First-principles data

compound, symmetry, system, theory, calculated band gap E_g [eV], experiment
Pb3SnSe4, P4/mmm, "(110) surface, 15.1 Å film", HSE06, 0.72, -
AuLiMgZr, F-43m, -, GW (G₀W₀@PBEsol), 0.62, -
EuNaPS4, P2_1/m, -, r²SCAN, 0.40, -
tetragonal perovskite Bi2O6VZn, -, -, HSE06, 2.40, -
SrCoSeO6, P312, "(11-20) surface, 7.3 Å film", HSE06, 2.66, -
Pt2AsTe, P-6m2, -, HISS, 0.00, -
alpha-OPb, -, -, B3LYP, 2.43, "band gap = 1.92 eV (α-OPb litharge, tetragonal)"
Ca8Ga2Ir, C2/m, -, r²SCAN, 0.00, -
KMgSb, P4/nmm, -, DD-RSH-CAM with spin-orbit coupling, 1.99, -
BiFeMnO6Sr, R3, -, HSE06, 2.45, -
Ca2Ge4MnPd3, P-4m2, -, r²SCAN, 0.00, -
AsOPdY, P4/nmm, -, HSE06, 0.00, -
Nb2O6Pd, C2/c, -, r²SCAN, 1.25, -
Bi2Hf46O96, Imm2, -, HSE06, 4.06, -
Nb3Br8, P-3m1, "sheet, 2 layers", HSE06+D3(BJ), 0.00, "bulk Nb3Br8 (layer-dimerized low-temperature phase, R-3m): optical gap = 0.37 eV (single crystal, FTIR transmission spectroscopy)"
scheelite-type KO4Tc, I4_1/a, -, G0W0 with spin-orbit coupling, 6.36, -